PBEsol+DMFT predicts that HfZr2MoN4 (P2/m) has an electronic heat capacity coefficient γ of 6.288 mJ/(mol K²).
PBEsol+DMFT gives Co2N (Pnnm) an electronic heat capacity coefficient γ of 14.742 mJ/(mol K²).
In experiments on Ni3Sn (P63/mmc), the Sommerfeld coefficient is 9 mJ/(mol K²) (from the heat capacity, on a polycrystal). PBEsol+DMFT gives hexagonal Ni3Sn an electronic heat capacity coefficient γ of 7.008 mJ/(mol K²).
PBEsol+DMFT predicts that Cs2Fe4Sb3P (Amm2) has an electronic heat capacity coefficient γ of 71.68 mJ/(mol K²).
PBEsol+DMFT predicts that TiCu2Al (P4/mmm) (67% unlike-species pairs, P4/mmm ordering) has an electronic heat capacity coefficient γ of 8.980 mJ/(mol K²).
PBEsol+DMFT predicts that Ti2GaB6 (R-3m) has an electronic heat capacity coefficient γ of 4.626 mJ/(mol K²).
PBEsol+DMFT predicts that YRu2AsP (I4mm) has an electronic heat capacity coefficient γ of 5.345 mJ/(mol K²).
PBEsol+DMFT gives a thin film exposing the (100) face of Co3Si (film thickness ~8 Å) an electronic heat capacity coefficient γ of 43.44 mJ/(mol K²).
PBEsol+DMFT gives PtNi5(110) surface (P4/mmm) (t_film = 3.6 Å) an electronic heat capacity coefficient γ of 253.68 mJ/(mol K²).
PBEsol+DMFT gives Ni2Al (I4/mcm) an electronic heat capacity coefficient γ of 6.021 mJ/(mol K²).
PBEsol+DMFT predicts that TiIrPt2 (P4/mmm) has an electronic heat capacity coefficient γ of 5.812 mJ/(mol K²).
PBEsol+DMFT gives V3RuTe6 (R-3) (remark: not the ground state) an electronic heat capacity coefficient γ of 116.6 mJ/(mol K²).